Calculated properties

* V3CuN [Pm-3m, #221]: DFT (LDA) formation energy -0.6 eV per atom
* Mg2Cu3Si [P63/mmc]: r2SCAN, with independent particles film's extinction coefficient k at 193 nm 1.89, film's refractive index n at 193 nm 0.91
* La4CoAu2 [C2/m]: DFT-r2SCAN interband ε2 (3 eV) 9.8, interband ε2 (5 eV) 5.4
* AuSe [C2/m, #12]: B3LYP (remark: it relaxed far from the starting structure) volume 61 Å³ per atom; vs expt.: volume = 23.02 Å³/atom (diffraction)
* Ca2Rh2Al [Immm, #71]: DFT-r2SCAN elastic constant (C11) 139 GPa, elastic constant (C12) 80.0 GPa, elastic constant (C13) 53.5 GPa, elastic constant (C22) 140 GPa, elastic constant (C23) 39.7 GPa, elastic constant (C33) 114 GPa
* LaY2SnN [P4/mmm, #123], 119Sn Mössbauer spectrum: DFT-r2SCAN isomer shift against CaSnO3 or SnO2 (Sn) 1.70 mm/s, quadrupole splitting (Sn) -0.64 mm/s, field gradient Vzz (Sn) 7.72 ×10²¹ V/m², field gradient's asymmetry (Sn) 0.00
* YCuTeS [P2_1/c, #14], substitutional Mg impurity at the Y site, in the growth that favours it most: r2SCAN with HSE06 band edges formation energy with Fermi level in mid gap 0.85 eV
* BaMgAu2 [Pnma, #62]: DFT-r2SCAN nearest neighbours (Mg–Au) 2.72 Å, nearest neighbours (Ba–Au) 3.38 Å